Simulation summary

| Crystal | Symmetry | System | experimental value | Functional | Remark | Result |
|---|---|---|---|---|---|---|
| C2H6N4O4PRb | Fdd2 | at T = 300 K | - | r2SCAN+rVV10 | - | cubic anharmonic force as a percentage of the harmonic force at classical thermal displacements 14 |
| IrSbAs | P21/c | 193Ir Mössbauer spectrum | - | r²SCAN | - | iridium isomer shift referenced to metallic iridium -0.35 mm/s |
| Ca2Rh5Si4 | Fmmm | - | - | r²SCAN | - | optical reflectivity R at 450 nm 47 %; optical reflectivity R at 550 nm 51 %; optical reflectivity R at 633 nm 54 %; optical reflectivity R at 650 nm 54 % |
| Bi12F5O16 | P-1 | - | - | r²SCAN | - | B/G ratio 1.93; longitudinal sound velocity 3.06 km/s; transverse wave speed cT 1.70 km/s; vm 1.89 km/s; Debye temperature 224 K; minimum lattice thermal conductivity κ_min 0.57 W m-1 K-1 |
| C4MoTi2V | C2/m | - | - | GGA-PBEsol | - | ΔEf -0.64 eV atom⁻¹ |
| KCN (potassium cyanide) | Pmmn | - | a = 4.2 Å (neutron diffraction, on the paper's own axes) | PBE+D3 | - | a 4.161 Å; b 6.108 Å; lattice parameter c 5.306 Å |
| InGaZnO4 (IGZO) | R3m | Re on the Zn site, substituted fraction x = 1/4 | - | DFT-LDA | doubtful | total spin moment ms of the cell 0.107 μ_B; largest local magnetic moment (spin contribution) 0.092 μ_B |
| Cr8FeS16Zn3 | R3m | - | - | r2SCAN shifted to the HSE06 gap | - | refractive index at 589 nm (E ⊥ c) 3.31; refractive index along the c axis at 589 nm 3.18 |
| Se2Te2Y3 | C2/m | - | - | r²SCAN | - | atomic volume 29.8 Å³ per atom |
| CoIrMo2Ru2Si6 | Fmm2 | under +2.4% shear between [010] and [001] | - | HISS | - | calculated bandgap energy 0.00 eV |
| Hf3N6Sc2Y | C2/m | - | - | TM | - | density of states N(E) averaged over approximately EF ± 0.4 eV 0.237 states/eV per atom |
| InS3Sc | P2_1/m | - | - | r2SCAN+rVV10 | - | elastic constant C46 8.8 GPa |
| AlMo5Ni6 | Immm | - | - | BLYP | - | calculated bandgap energy 0.00 eV |
| SmTl | Pm-3m | - | - | r²SCAN | - | volume-normalised absorption cross-section of a small spherical particle in water over 400–700 nm 16 μm²/μm³; volume-normalised absorption cross-section of a small spherical particle in water over 700–1350 nm 3.7 μm²/μm³ |
| In3O7V | Cmcm | electron carriers | - | r2SCAN with spin–orbit coupling | - | absolute Seebeck coefficient S(T = 600 K) at doping level N = 1e+18 cm⁻³ -713 μV K⁻¹; absolute Seebeck coefficient S(T = 600 K) at doping level N = 1e+19 cm⁻³ -515 μV K⁻¹; absolute Seebeck coefficient S(T = 600 K) at doping level N = 1e+20 cm⁻³ -320 μV K⁻¹; absolute Seebeck coefficient S(T = 600 K) at doping level N = 1e+21 cm⁻³ -142 μV K⁻¹ |
| AcBa2O6Pu | P2_1/c | - | - | r²SCAN | - | formation energy relative to the convex hull 0.0 meV per atom; E_coh per atom 6.05 eV atom⁻¹; theoretical density 7.76 g cm⁻³; formation energy per atom including spin-orbit coupling -3.299 eV atom⁻¹ |
| Zr6C2O3N | C2/m | - | - | r²SCAN | - | ρλ figure of merit along the worst transport axis 23.8 ×10⁻¹⁶ Ω m² |
| Ni4Pt | I4/m | uniaxial strain ε = -4.5% along [110] | - | MEAM (force field) | - | atomic volume 11.6 Å³ per atom |
| Sr3Se2S | P-3m1 | electrons | - | r2SCAN with spin–orbit coupling | - | absolute Seebeck coefficient S(T = 600 K) at doping level N = 1e+18 cm⁻³ -583 μV K⁻¹; absolute Seebeck coefficient S(T = 600 K) at doping level N = 1e+19 cm⁻³ -386 μV K⁻¹; absolute Seebeck coefficient S(T = 600 K) at doping level N = 1e+20 cm⁻³ -197 μV K⁻¹; absolute Seebeck coefficient S(T = 600 K) at doping level N = 1e+21 cm⁻³ -60 μV K⁻¹ |
| C4H4N8 | P2_1/c | - | - | r2SCAN+rVV10 | - | minimum C–H interatomic distance 1.08 Å; smallest nitrogen–nitrogen separation d_min 1.25 Å; minimum C–N interatomic distance 1.30 Å |
| Co3IrSb12 | R-3 | 193Ir Mössbauer spectrum | - | r²SCAN | - | iridium isomer shift referenced to metallic iridium -0.31 mm/s |
| Pb2Te3 | C2/c | - | - | r2SCAN with spin–orbit coupling | The undoped crystal's own electrons and holes change the coefficient by 10 μV/K or more up to 10¹⁸ per cm³ at 300 K, up to 10¹⁹ at 600 K and up to 10²⁰ at 900 K, and the second set's often at heavier doping and lower temperature too. Those values hang on the gap, and on giving electrons and holes the same relaxation time. r2SCAN usually makes a gap too narrow. HSE06 gives these bands a gap of 0.42 eV | thermoelectric power of the undoped crystal along its lowest-resistivity direction at 300 K 176 μV K⁻¹; thermoelectric power of the undoped crystal along its lowest-resistivity direction at 600 K 131 μV K⁻¹; thermoelectric power of the undoped crystal along its lowest-resistivity direction at 900 K 107 μV K⁻¹; thermoelectric power of the undoped crystal along its second-best conducting axis at 300 K -310 μV K⁻¹; thermoelectric power of the undoped crystal along its second-best conducting axis at 600 K -130 μV K⁻¹; thermoelectric power of the undoped crystal along its second-best conducting axis at 900 K -69 μV K⁻¹ |
| Na2PdCl6 (sodium hexachloropalladate(IV)) | P2_1/c | - | - | r²SCAN | - | number of electrons in occupied 4d states per Pd atom 8.2; centroid of the occupied Pd 4d PDOS (E_VBM = 0) -3.29 eV; number of electrons in occupied 3p states per Cl atom 5.4; centroid of the occupied Cl 3p PDOS (E_VBM = 0) -1.37 eV |
| ordered Hf0.75Zr0.25O2 | P1 | vacancy on the O sublattice, site 1a: 0.34 0.64 0.6 | - | r2SCAN with HSE06 band edges | further charges may be stable | ZPL position for hole capture by a center of charge +1 3.52 eV; reorganization energy for hole capture by the q = +1 defect 1.04 eV; mean phonon energy of the q → q + 1 hole-capture transition with q = +1 51 meV; lower-bound Huang-Rhys factor for capture of a hole by the defect with charge +1 20.6; ΔEb (classical, nonradiative hole capture, q = +1) 1.47 eV; PL band maximum ħω_max for radiative capture of a VBM hole in charge state +1 2.48 eV |